Sc6Mg5Ge (Cmmm); DFT (r2SCAN); magnetic moment per atom 0.0 μ_B/atom
FeCuBr4 (No. 82); r²SCAN+U+rVV10; magnetic moment per atom 0.0 μ_B/atom
Al3Zr5C2 (No. 51); DFT (r2SCAN); magnetic moment per atom 0.0 μ_B/atom
Ga3Co4Nb (No. 229); DFT (r2SCAN); magnetic moment per atom 0.0 μ_B/atom
NpPbK2Se4 (No. 10); r²SCAN+rVV10; magnetic moment per atom 0.0 μ_B/atom
VS2 (No. 160), under uniaxial strain of -3.6% in the [1-100] direction, other dimensions fixed; rVV10; magnetic moment per atom 0.3 μ_B/atom
Bi2MnMgS4Cl2 (No. 12); r²SCAN+rVV10 (remark: not the ground state); magnetic moment per atom 0.5 μ_B/atom
Fe2BiSi2O9 (No. 1); r²SCAN+U+rVV10; magnetic moment per atom 0.1 μ_B/atom
NaMg6NiO8 (I4/mmm); r²SCAN+U; magnetic moment per atom 0.1 μ_B/atom
ordered Sc0.25Ga0.75N (No. 186); hybrid DFT (HSE06); magnetic moment per atom 0.0 μ_B/atom
WCr2O4Cl4 (No. 141); r²SCAN+U; magnetic moment per atom 0.0 μ_B/atom
TaSe2 (No. 6); r²SCAN+rVV10; magnetic moment per atom 0.0 μ_B/atom
ordered Sr0.25Ca0.75O (No. 221); hybrid DFT (HSE06); magnetic moment per atom 0.0 μ_B/atom
Cu3BiO4 (No. 223); r²SCAN+U; magnetic moment per atom 0.2 μ_B/atom
U3Si2B2 (No. 139); HLE17; magnetic moment per atom 1.1 μ_B/atom
CuF3 (No. 12), (001) biaxial strain, ε = -2.4%; PBEsol+D3(BJ); magnetic moment per atom 0.5 μ_B/atom
ScMg2O3 (No. 71); DFT (r2SCAN); magnetic moment per atom 0.0 μ_B/atom
BaVP2O8 (No. 12); r²SCAN+U; magnetic moment per atom 0.0 μ_B/atom
PtFe (No. 8); DFT (r2SCAN); magnetic moment per atom 1.8 μ_B/atom; vs expt.: PtFe (P4/mmm): net moment = 1.7 μB/atom
Nb2Se3 (P21/m); r²SCAN+rVV10; magnetic moment per atom 0.0 μ_B/atom
Zr2MgN3 (No. 62); DFT (r2SCAN); magnetic moment per atom 0.0 μ_B/atom
α-Ta2C (P-3m1); r²SCAN+rVV10; magnetic moment per atom 0.0 μ_B/atom
MgMnPdPt (I-4m2); DFT (r2SCAN); magnetic moment per atom 0.0 μ_B/atom
Be2La2O5 (No. 15); DFT (r2SCAN); magnetic moment per atom 0.0 μ_B/atom
VCo4Ga3 (I4/mmm); DFT (r2SCAN); magnetic moment per atom 0.0 μ_B/atom
ordered CuIn0.5Al0.5Te2 (No. 82); hybrid DFT (HSE06); magnetic moment per atom 0.0 μ_B/atom
Zn2Ag3K (No. 191); DFT (r2SCAN); magnetic moment per atom 0.0 μ_B/atom
PuCe2Tl3S6 (No. 12); r²SCAN+rVV10; magnetic moment per atom 0.6 μ_B/atom
LuSe2 (No. 14); vdW-DF-cx; magnetic moment per atom 0.0 μ_B/atom
HfBi2 (Pnnm); r²SCAN+rVV10; magnetic moment per atom 0.0 μ_B/atom
Sn2PO4Cl (No. 40); r²SCAN+rVV10; magnetic moment per atom 0.0 μ_B/atom
Ir2Sc7S2 (No. 44); DFT (r2SCAN); magnetic moment per atom 0.0 μ_B/atom